Computed values

| compound | symmetry | functional | remark | formation energy [eV per atom] | observed |
|---|---|---|---|---|---|
| Hf2ON2 | P1, #1 | r2SCAN meta-GGA | - | -2.46 | - |
| Ba4PbBi2SnO12 | P4/m, #83 | r2SCAN meta-GGA | - | -2.09 | - |
| Au2In2Sb | P-3m1 | r2SCAN meta-GGA | - | -0.14 | - |
| SnIr2O7 | P2_1/c, #14 | HSE06+D3 | - | -0.84 | - |
| MgHg3SeTe3 | R3m | SOGGA | - | -0.27 | - |
| LaGaF6 | R-3, #148 | SevenNet-l3i5 (machine-learned potential) | doubtful | -3.42 | - |
| SrIrPdSn2 | P4/nmm | r2SCAN meta-GGA | - | -0.64 | - |
| Sr5Ag | P4/mmm, #123 | SevenNet-0 (machine-learned potential) | - | -0.10 | - |
| CoNiGeSi3 | R3m, #160 | r2SCAN meta-GGA | - | -0.32 | - |
| BaBe2As2 | I4/mmm | r2SCAN meta-GGA | - | -0.78 | - |
| chalcopyrite CdSnP2 | I-42d | DFT (PBEsol) | - | -0.09 | formation enthalpy -89.8 kJ/mol, or -0.233 eV/atom |
| ordered Hg0.5Cd0.5Te | R3m, #160 | HSE06+D3 | - | -0.33 | - |
| M-yttrium tantalate | - | SevenNet-l3i5 (machine-learned potential) | - | -3.25 | formation enthalpy -2067 kJ/mol (powder, 298 K, oxide melt solution calorimetry) |
| CuAlSe2 (copper aluminum diselenide) | R3m, #160 | HSE06 hybrid DFT | doubtful: it includes the strain energy of another functional's geometry | -0.71 | - |
| Cu4AgSb | F-43m | r2SCAN meta-GGA | - | 0.07 | - |
| Hf3IrGa3 | Cmcm, #63 | r2SCAN meta-GGA | - | -0.65 | - |
| La5Ir2 | C2/c, #15 | r2SCAN meta-GGA | - | -0.61 | - |
| RbAg2TeBr8 | P-1, #2 | r2SCAN+rVV10 | - | -0.63 | - |
| Po3TeO8 | Ia-3, #206 | HSE06 hybrid DFT | - | -0.83 | - |
| TaVAl2 | P4/mmm | r2SCAN meta-GGA | - | -0.29 | - |
| ZnScO2 | P-4m2, #115 | r2SCAN meta-GGA | - | -2.69 | - |
| FrK2Cu3Sb2 | R-3m, #166 | r2SCAN meta-GGA | - | -0.29 | - |
| MgPdTe | F-43m, #216 | LAK | - | -0.63 | - |
| BaSrSnS4 | P2_1/m, #11 | DFT (PBEsol) | - | -1.44 | - |